RbPdTeO6 [#149] was studied in r2SCAN, where its Drude plasma frequency equals 0.39 eV, its root-mean-square Fermi velocity equals 0.63 ×10⁵ m/s, its resistivity–mean free path product (ρλ) equals 251 ×10⁻¹⁶ Ω m², its plasma frequency along the direction where it is lowest equals 0.15 eV, its max. plasma freq. equals 0.47 eV and its ρλ product along the best axis equals 193 ×10⁻¹⁶ Ω m².
ZnNi2F6 [#136] was studied in r2SCAN+U, where its lattice vibrational free energy at 50 K equals 52 meV/atom, its lattice vibrational free energy at 100 K equals 50 meV/atom, its lattice vibrational free energy at 200 K equals 40 meV/atom, its lattice vibrational free energy at 298 K equals 21 meV/atom, its lattice vibrational free energy at 600 K equals -77 meV/atom and its lattice vibrational free energy at 1000 K equals -265 meV/atom.
MnAl3 [#187] was studied in r2SCAN, where its atomic volume equals 14.9 Å^3/atom.
Within r2SCAN, SrGa2(P2O7)2 [#2] is found to have an average QTAIM charge of Sr of 1.72 e, an average QTAIM charge of Ga of 2.14 e, an average QTAIM charge of P of 3.89 e and an average QTAIM charge of O of -1.54 e.
Within HSE06 + SOC, n-type conduction in BaP4Te2 [#62] is found to have a peak relaxation-time-normalized power factor at 300 K of 5.4 ×10¹⁰ W/(m K² s), a peak relaxation-time-normalized power factor at 600 K of 14 ×10¹⁰ W/(m K² s) and a peak relaxation-time-normalized power factor at 900 K of 22 ×10¹⁰ W/(m K² s).
Within r2SCAN, Li2BeSiS4 [#82] (temperature: 300 K) is found to have a median mean free path of heat carriers of 81 nm, a median heat-carrier speed of 3.5 km/s and a median relaxation time τ of the heat carriers of 21 ps.
The (11-20) surface of Mg2Zn3STe4 [#160] (8.6 Å thin film) was studied in HSEsol, where its theoretical bandgap equals 2.80 eV.
Ba3CaSe4 [#65] (temperature: 600 K) was studied in r2SCAN+rVV10, where its wavenumber below which modes carry 50% of the heat in a polycrystal with 100 nm grains equals 49 cm⁻¹ and its wavenumber below which modes carry 90% of the heat in a polycrystal with 100 nm grains equals 90 cm⁻¹.
Within r2SCAN+U, langbeinite K2Ni2(SO4)3 is found to have a K/μ of 1.66, a longitudinal sound velocity of 6.00 km/s, a transverse speed of sound of 3.46 km/s, an average sound velocity of 3.85 km/s, a ΘD of 492 K and a minimum lattice thermal conductivity of 1.3 W/m-K.
Sc3WB7 [#63] was studied in r2SCAN (remark: metallic, and in good metals electrons carry most of the heat), where its K/μ equals 1.08, its longitudinal sound velocity equals 8.93 km/s, its transverse speed of sound equals 5.75 km/s, its average sound velocity equals 6.31 km/s, its ΘD equals 861 K and its minimum lattice thermal conductivity equals 2.4 W/m-K.
In(101) on PbSe(111) was studied in r2SCAN+rVV10, where its shortest nearest-neighbor distance across the interface equals 2.74 Å.
C11H19NO [#2] was studied in r2SCAN+rVV10, where its average QTAIM charge of C equals 0.16 e, its average QTAIM charge of H equals 0.04 e, its average QTAIM charge of O equals -1.26 e and its average QTAIM charge of N equals -1.31 e.
Zr3S5Te [#156] was studied in HSE06+D3(BJ), where its min. optical phonon freq. at Γ (imag. as negative) equals 28.80 cm⁻¹.
AgAl [#187] was studied in r2SCAN+rVV10, where its ΔHf equals -0.02 eV per atom.
Within r2SCAN with the coupling to phonons, TiTc3 [#225] (spin-orbit: if heavy) is found to have a linear specific heat coefficient γel (r2SCAN, incl. any SOC correction) of 12.27 mJ/(mol K²).
Within r2SCAN + SOC, LaAg5F8 [#119] (remark: The undoped crystal's own electrons and holes change the coefficient by 10 μV/K or more up to 10¹⁹ per cm³ at 900 K, and the second set's often at heavier doping and lower temperature too. Those values hang on the gap, and on giving electrons and holes the same relaxation time. r2SCAN usually makes a gap too narrow. HSE06 gives these bands a gap of 2.62 eV; The holes are so heavy that they may hop rather than move in bands, which the calculation assumes) is found to have an intrinsic Seebeck coefficient at 900 K with DOS scattering of -667 μV K⁻¹.
TiV4W3 [P4/mmm] was studied in r2SCAN, where its average Bader volume per Ti atom equals 10.6 Å^3, its average Bader volume per V atom equals 11.2 Å^3 and its average Bader volume per W atom equals 20.5 Å^3.
Within PBE0, Cu3Fe4AuO8 [#166] is found to have a magnetization M of 1.25 μ_B/atom.
Sb2Se [#10] was studied in r2SCAN+rVV10, where its antimony 5s density of states at the Fermi energy per eV per antimony atom equals 0.048, its antimony 5p density of states at the Fermi energy per eV per antimony atom equals 0.36 and its selenium 4p density of states at the Fermi energy per eV per selenium atom equals 0.20.
stannite-type Cu2HgSnS4 was studied in N12 (remark: without LO-TO splitting), where its highest optical phonon frequency at Γ equals 345 cm⁻¹.
Ba2IrF8 [#12] was studied in r2SCAN, where its n(Ba 5p) per atom summed over filled states equals 5.9, its barium 5p band centre (filled states only, valence band top at zero) equals -10.70 eV, its n(Ir 5d) per atom summed over filled states equals 6.4, its iridium 5d band centre (filled states only, valence band top at zero) equals -3.30 eV, its n(F 2p) per atom summed over filled states equals 5.7 and its fluorine 2p band centre (filled states only, valence band top at zero) equals -4.03 eV.
Within r2SCAN+rVV10, Fe(110) on TiNiSn(110) (remark: this method failed a lab check: work of separation) is found to have a work of separation per unit area of 4.23 J/m².
La4RuAu [#15] was studied in r2SCAN, where its total DOS at the Fermi energy calculated with SOC equals 0.96 per eV per atom.
Within r2SCAN+U, Sr2FeMoO6 [#12] is found to have an electric field gradient Vzz at Sr of -2.66 ×10²¹ V/m², an EFG asymmetry parameter η at the Sr site of 0.53, an unsigned quadrupole coupling constant (QCC) of Sr of 19.6 MHz, a max. NQR freq. (Sr) of 3.19 MHz, an electric field gradient Vzz at Fe of 1.56 ×10²¹ V/m² and an EFG asymmetry parameter η at the Fe site of 0.12.
Rb2U2VSe6 [#12] was studied in r2SCAN+rVV10, where its degree of transport spin polarisation equals 100 %.
Within BLYP, K2PbI4 [C2/m] is found to have a ΔHf of -1.24 eV per atom.
Hf4BiSbP2 [P-6m2] was studied in r2SCAN, where its average Bader volume per Hf atom equals 14.6 Å^3, its average Bader volume per Bi atom equals 32.0 Å^3, its average Bader volume per Sb atom equals 30.5 Å^3 and its average Bader volume per P atom equals 23.2 Å^3.
Within HSE06, the Ta 4f7/2 core level of TaO(PO4) [Pnma] is found to have a VBM-referenced binding energy (BE) of 23.46 eV.
garnet-type Na3Sc2V3O12 was studied in r2SCAN, where its electric field gradient Vzz at O equals 2.60 ×10²¹ V/m², its EFG asymmetry parameter η at the O site equals 0.40, its unsigned quadrupole coupling constant (QCC) of O equals 1.61 MHz and its max. NQR freq. (O) equals 0.468 MHz.
A Sc-on-Li antisite defect in Cs2LiScCl6 [#166] (in the growth regime where the defect forms most readily) was studied in r2SCAN+rVV10 with HSE06 band edges (remark: further charges may be stable), where its formation energy with the Fermi level at midgap equals -2.40 eV.
Within r2SCAN+rVV10, In2SiS5 [#4] is found to have an atomic volume of 23.9 Å^3/atom.
When DyVO4 (I41/amd) is measured, the band gap is 3.65 eV (powder, diffuse reflectance). DyVO4 [I41/amd] was studied in HSE06 (remark: 4f levels left out), where its theoretical direct gap Eg^dir equals 4.49 eV.